Calculated properties

At the HSE06 + spin-orbit coupling level, electrons in Ba2Ca3Bi4 (space group P21/c) shows a thermopower S with 1e+18 carriers/cm³ at 300 K of -462 μV K⁻¹, a thermopower S with 1e+19 carriers/cm³ at 300 K of -274 μV K⁻¹, a thermopower S with 1e+20 carriers/cm³ at 300 K of -129 μV K⁻¹ and a thermopower S with 1e+21 carriers/cm³ at 300 K of -63 μV K⁻¹.

According to r2SCAN+rVV10, Sc<sub>5</sub>GaTe<sub>4</sub> (space group I4/m) has a total magnetic moment per atom of 0.00 μB/atom.

At the HSE06+BSE level, SnZrO<sub>3</sub> (space group Amm2) (-0.5% equibiaxial strain in (010)) shows a refractive index at λ = 589 nm from the Bethe–Salpeter equation of 2.618.

According to r2SCAN meta-GGA, YCu2In5 (space group Immm) has an elastic stiffness constant C<sub>11</sub> of 112 GPa, an elastic stiffness constant C<sub>12</sub> of 47.7 GPa, an elastic stiffness constant C<sub>13</sub> of 46.6 GPa, an elastic stiffness constant C<sub>22</sub> of 129 GPa, an elastic stiffness constant C<sub>23</sub> of 69.1 GPa and an elastic stiffness constant C<sub>33</sub> of 95.1 GPa.

At the r2SCAN+U level, Al<sub>3</sub>CrO<sub>6</sub> (space group R3) shows a ρ of 4.31 g cm⁻³ and a signed distance to the hull of all other phases (positive above) of 16 meV/atom.

According to r2SCAN meta-GGA, RbCaH3 (space group Pm-3m) has a largest phonon frequency in the Brillouin zone of 1326 cm⁻¹, a highest LO phonon frequency at Γ of 1231 cm⁻¹, a phonon band center of 478 cm⁻¹, a Debye temperature from the mean phonon frequency of 917 K, a maximum phonon gap width Δω<sub>max</sub> of 393 cm⁻¹ and a vibrational energy at 0 K of 88.9 meV/atom.

At the DFT (PBEsol) level, Y3InO6 (space group R-3) shows a computed maximum bandgap in the neighbourhood of the Fermi energy of 3.566 eV and a computed energy gap between occupied and unoccupied states of 3.566 eV. In experiments on Y1.5In0.5O3 (alloy, Ia-3), the band gap is 4.7 eV (film, UV-vis transmission).

At the r2SCAN meta-GGA level, RhPt2Sn4 (space group C2/m) shows an elastic stiffness constant C<sub>46</sub> of 25.0 GPa.

According to r2SCAN meta-GGA, RhAgZn<sub>2</sub> (space group P4/mmm) has a number of 4d electrons per rhodium atom in filled states of 8.8, a DOS-weighted average of E − E<sub>F</sub> over occupied Rh 4d states of -2.28 eV, a number of 4d electrons per silver atom in filled states of 9.8, a DOS-weighted average of E − E<sub>F</sub> over occupied Ag 4d states of -5.66 eV, a number of 3d electrons per zinc atom in filled states of 10 and a DOS-weighted average of E − E<sub>F</sub> over occupied Zn 3d states of -7.62 eV.

According to r2SCAN meta-GGA, Pd<sub>9</sub>Cu<sub>2</sub>In (space group P4/mmm) has a CIELAB lightness of 85, an a* of 0.00, a CIELAB yellow-blue coordinate b* of 4 and a CIELAB chroma C* of 4.

At the r2SCAN+rVV10 level, BaAgAuGeS<sub>4</sub> (space group C2) shows an electron effective mass m* of 0.44 mₑ.

According to SevenNet-l3i5 (machine-learned potential), Pb3Mg2S5 (space group C2/m) has an E<sub>form</sub> of -0.83 eV per atom.

According to RPBE, K2NiF4-type distrontium ruthenate has an average volume per atom of 14.3 Å³ per atom. Experiment gives Sr2RuO4 (I4/mmm) a volume of 13.60 Å³/atom (diffraction).

According to vdW-DF-cx, SrMg<sub>3</sub>SiN<sub>4</sub> (space group I4<sub>1</sub>/a) has an a of 11.546 Å and a c-axis length of 13.565 Å. Experiment gives it a = 11.495, c = 13.512 Å (293 K, diffraction).

At the r2SCAN meta-GGA level, Ho<sub>3</sub>TaO<sub>7</sub> (space group C222<sub>1</sub>) shows a maximum e<sub>33</sub> over all directions of 0.15 C/m2, a maximum longitudinal piezoelectric strain coefficient of 0.8 pC/N, a maximum shear piezoelectric coefficient d of 3.5 pC/N, a hydrostatic charge coefficient d<sub>h</sub> (absolute value) of 0.0 pC/N, a maximum longitudinal piezoelectric voltage coefficient of 4.3 mV m/N and a maximum thickness-mode electromechanical coupling coefficient k_t² of 0.0 %.

At the r2SCAN meta-GGA level, BaBr<sub>2</sub>F<sub>8</sub> (barium tetrafluorobromate) (space group I-4) (remark: signs depend on the cell's orientation) shows a lattice contribution to the linear electro-optic coefficient r<sub>51</sub> of 1.49 pm/V, a lattice contribution to the linear electro-optic coefficient r<sub>41</sub> of 1.38 pm/V, a lattice contribution to the linear electro-optic coefficient r<sub>63</sub> of 1.23 pm/V and a lattice contribution to the linear electro-optic coefficient r<sub>13</sub> of 0.43 pm/V.